| Element | Ionization energy (eV) |
|---|---|
| P | 10.49 |
| S | 10.36 |